{"formula": "Hf2TiRu", "sg": "P4/mmm", "case": "-0.75% (001) biaxial strain", "xc": "OFR2", "volume [Å³ per atom]": 17.8}
{"formula": "KTl2PuF6", "sg": "P-1", "xc": "r2SCAN+U", "volume [Å³ per atom]": 20.6}
{"formula": "Pb4CdS5", "sg": "I4/mmm", "xc": "DFT (PBEsol)", "volume [Å³ per atom]": 24.7}
{"formula": "purple plague (AuAl2)", "sg": "Fm-3m", "expt.": "volume 18.00 Å³/atom (diffraction)", "xc": "DFT (PBEsol)", "volume [Å³ per atom]": 18.0}
{"formula": "La5Cd2Sn", "sg": "I4/mcm", "case": "-2.4% biaxial strain in the (001) plane", "xc": "DFT (r2SCAN)", "volume [Å³ per atom]": 31.8}
{"formula": "In2Ga2AsP3", "sg": "C2", "xc": "hybrid DFT (HSE06)", "volume [Å³ per atom]": 23.5}
{"formula": "BaMgPt2Si", "sg": "I-4m2", "xc": "hybrid DFT (HSE06)", "volume [Å³ per atom]": 21.1}
{"formula": "SrNb2O4", "sg": "Pbcm", "xc": "DFT (r2SCAN)", "volume [Å³ per atom]": 13.4}
{"formula": "MnNi3Ga", "sg": "C2/c", "xc": "DFT (r2SCAN)", "volume [Å³ per atom]": 11.6}
{"formula": "Mg3Y3LuCo2", "sg": "Pm", "xc": "DFT (PBEsol)", "volume [Å³ per atom]": 22.7}
{"formula": "MgZr2Pd2", "sg": "P42/mnm", "xc": "DFT (r2SCAN)", "volume [Å³ per atom]": 19.3}
{"formula": "HgP2", "sg": "Pna21", "xc": "DFT (PBEsol)", "volume [Å³ per atom]": 22.5}
{"formula": "Tm2GeTe4", "sg": "P2/c", "xc": "r2SCAN+rVV10", "volume [Å³ per atom]": 31.2}
{"formula": "GeS (germanium(II) sulfide)", "sg": "Imm2", "expt.": "GeS (Pnma): volume 20.48 Å³/atom (diffraction)", "xc": "r2SCAN+rVV10", "volume [Å³ per atom]": 23.9}
{"formula": "NaTaF6", "sg": "Fm-3m", "xc": "hybrid DFT (HSE06)", "volume [Å³ per atom]": 18.6}
{"formula": "NbAu5", "sg": "Cmmm", "xc": "DFT (r2SCAN)", "volume [Å³ per atom]": 17.6}
{"formula": "FeV2S4", "sg": "P1", "xc": "DFT (r2SCAN)", "volume [Å³ per atom]": 16.6}
{"formula": "TiTaMnPt", "sg": "F-43m", "xc": "MACE-MPA-0 (machine-learned potential)", "volume [Å³ per atom]": 15.2}
{"formula": "BaLa2Te4", "sg": "Cmcm", "xc": "r2SCAN+rVV10", "volume [Å³ per atom]": 39.3}
{"formula": "Mg4SSe2Te", "sg": "Fmm2", "xc": "DFT (LDA)", "volume [Å³ per atom]": 26.5}
{"formula": "Na3La3UTe8", "sg": "R-3m", "xc": "r2SCAN+rVV10", "volume [Å³ per atom]": 35.8}
{"formula": "Ge2Si", "sg": "P-1", "xc": "DFT (r2SCAN)", "volume [Å³ per atom]": 21.8}
{"formula": "Y3P2Bi", "sg": "P-3m1", "case": "at a pressure of 1 GPa", "xc": "DFT (PBEsol)", "volume [Å³ per atom]": 24.1}
{"formula": "Na2BaSrAs2", "sg": "P-4m2", "xc": "N12", "volume [Å³ per atom]": 32.3}